Computed values

| Compound | Symmetry | Functional | Average volume per atom [Å^3/atom] | lab value |
|---|---|---|---|---|
| trigonal Y2C | P-3m1 | MACE-MPA-0 (machine-learned potential) | 24.1 | Y2C (R-3m): volume 22.71 Å³/atom (diffraction) |